C44: theory against experiment

### alpha-ZnP2
| source | value | notes |
|---|---|---|
| expt. | 42.9 GPa | by ultrasound, on a single crystal |
| expt. | 42.85 GPa | single crystal, ultrasonic velocities |
| r²SCAN | 49 GPa | calculated |

### perovskite KTaO3
| source | value | notes |
|---|---|---|
| expt. | 107.1 GPa | - |
| expt. | 99 GPa | cubic perovskite, single crystal, Brillouin scattering |
| expt. | 109 GPa | at room temperature |
| LDA | 101 GPa | calculated |
| r²SCAN | 107.7 GPa | calculated |
| GGA-PBEsol | 99.45 GPa | calculated |

### bcc V
| source | value | notes |
|---|---|---|
| expt. | 43.2 GPa | cubic, single crystal, 300 K |
| r²SCAN | 16.3 GPa | calculated |
| LDA | 9.54 GPa | calculated |
| GGA-PBE | 23.3 GPa | calculated |

### 3R-MoS2
| source | value | notes |
|---|---|---|
| expt. | 16.9 GPa | 3-layer polytype, Raman interlayer shear modes |
| SevenNet-l3i5+D3(BJ) (machine-learned potential) | 13.27 GPa | calculated |
| LDA | 25.34 GPa | calculated |
| r²SCAN+rVV10 | 16.1 GPa | calculated |

### LiI (Fm-3m)
| source | value | notes |
|---|---|---|
| expt. | 13.5 GPa | single crystal, 298 K |
| PBE0 | 15.2 GPa | calculated |
| GGA-PBEsol | 15.07 GPa | calculated |
| r²SCAN+D4 | 16.2 GPa | calculated |

### V8C7 (P4332)
| source | value | notes |
|---|---|---|
| expt. | 159 GPa | - |
| r²SCAN | 178 GPa | calculated |

### cubic CsPbCl3 (Pm-3m)
| source | value | notes |
|---|---|---|
| expt. | 5.04 GPa | by ultrasound |
| GGA-PBE | 5.16 GPa | calculated |
| HSE | 5.4 GPa | calculated |
| PBE0 | 5.4 GPa | calculated |

### geversite (PtSb2)
| source | value | notes |
|---|---|---|
| expt. | 59 GPa | pyrite, single crystal, 298 K, ultrasonic pulse-echo |
| GGA-PBEsol | 49.42 GPa | calculated |
| LDA | 53.4 GPa | calculated |
| HSE | 60.8 GPa | calculated |

### gadolinium iron garnet (Gd3Fe5O12)
| source | value | notes |
|---|---|---|
| expt. | 74.1 GPa | garnet, 298 K |
| r²SCAN | 69.71 GPa | calculated |
| PET-OMat-S (machine-learned potential) | 64.39 GPa | calculated |

### hexagonal close-packed Os
| source | value | notes |
|---|---|---|
| expt. | 270 GPa | single crystal |
| expt. | 259.2 GPa | single crystal, 300 K |
| GGA-PBEsol | 273.9 GPa | calculated |
| PBE0 | 306 GPa | calculated |
| LDA | 282 GPa | calculated |

### C40 CrSi2
| source | value | notes |
|---|---|---|
| expt. | 149.1 GPa | single crystal |
| GGA-PBE | 154.8 GPa | calculated |
| r²SCAN | 169 GPa | calculated |
| GGA-PBEsol | 160.2 GPa | calculated |

### RDP (RbH2PO4) (I-42d)
| source | value | notes |
|---|---|---|
| expt. | 10.6 GPa | single crystal |
| expt. | 10.2 GPa | tetragonal, single crystal, 293 K |
| LDA | 11.9 GPa | calculated |

### rutile SnO2
| source | value | notes |
|---|---|---|
| expt. | 103.1 GPa | cassiterite (rutile structure), 298 K |
| expt. | 103.7 GPa | single crystal |
| expt. | 103 GPa | single crystal, ultrasonic pulse superposition |
| PBE0 | 102 GPa | calculated |
| GGA-PBEsol | 89.11 GPa | calculated |
| HSE | 100.8 GPa | calculated |

### KLiSO4 (P63)
| source | value | notes |
|---|---|---|
| expt. | 21.51 GPa | ultrasonic pulse echo overlap |
| r²SCAN | 22.8 GPa | calculated |

### EuB6 (Pm-3m)
| source | value | notes |
|---|---|---|
| expt. | 60 GPa | single crystal, 200 K, ultrasonic |
| HSE | 74.3 GPa | calculated |
| PBE0 | 75 GPa | calculated |
| LDA | 65.5 GPa | calculated |

### CaCu5-type LaNi5
| source | value | notes |
|---|---|---|
| expt. | 59.9 GPa | hexagonal |
| GGA-PBE | 61.9 GPa | calculated |
| HSE06+D3 | 62.4 GPa | calculated |
| r²SCAN | 66.1 GPa | calculated |